First-principles data

Compound & Space group & Case & Functional & Remark & Result & measured \\
\hline
Cs5OCl2F & Cmc21 & - & HSE06 hybrid DFT & - & calculated E$_g$^dir 2.97 eV; calculated band-gap energy (incl. SOC) 2.84 eV & - \\
ZrNbSe$_4$ & No. 10 & - & rVV10 & - & frequency of the lowest Γ-point optical mode (negative values denote imaginary frequencies) 83.05 cm^-1 & - \\
CoSc$_2$O$_4$ & No. 227 & - & r2SCAN+U & - & 11 component of the elastic stiffness tensor in Voigt notation 239 GPa; 12 component of the elastic stiffness tensor in Voigt notation 128 GPa; 44 component of the elastic stiffness tensor in Voigt notation 91.9 GPa & - \\
CdZnTe2 & Cm & (010) surface, ending in CdZnTe2 over CdZnTe2, from the bulk band edges & HSE06 hybrid DFT & - & CBM depth below vacuum 3.7 eV & - \\
rock-salt HgO & Fm-3m & at 8 GPa & MS2 & - & DOS within ~0.2 eV of E$_F$ 0.366 states/eV per atom; average electron speed at the Fermi level 3.329 10⁵ m/s & - \\
CO$_2$ (carbon dioxide) & No. 62 & pressurized to 3 GPa & r2SCAN+D3(BJ) & - & volume 12 Å³/atom & CO2 (Pa-3) at ambient pressure: volume 14.82 Å³/atom (150 K, diffraction) \\
RbAuF4 & I4/mcm & holes & r2SCAN with spin–orbit coupling & The holes are so heavy that they may hop rather than move in bands, which the calculation assumes & (PF/τ)_max (300 K) 8.1 ×10¹⁰ W/(m K² s); (PF/τ)_max (600 K) 5.5 ×10¹⁰ W/(m K² s); (PF/τ)_max (900 K) 4.0 ×10¹⁰ W/(m K² s) & - \\
CaBi$_4$O$_9$ & No. 13 & - & r2SCAN meta-GGA & - & constant-volume specific heat (Cv, 298 K) 0.283 kJ/(kg K) & - \\
Ni7Ga & Fm-3m & - & r2SCAN meta-GGA & - & net magnetic moment μ 0.5 μB/atom & - \\
AgRu(PO$_4$)$_2$ & No. 12 & T/K = 600 & r2SCAN meta-GGA & - & median heat-carrier speed in the most thermally conductive direction 2.5 km s⁻¹; median lifetime of heat-carrying phonons along the direction of highest thermal conductivity 0.60 ps & - \\
MgLa$_2$CoC & No. 123 & pressurized to 6 GPa & HSE06 hybrid DFT & - & volume 20 Å³/atom & - \\
zinc-blende indium phosphide & - & interstitial calcium diffusion, +2 charge state & CCSD(T) embedded in RPA+ & The region's orbitals weren't clearly set apart from the rest in both structures, so the two regions may not be alike & migration barrier in all three dimensions 1.35 eV & - \\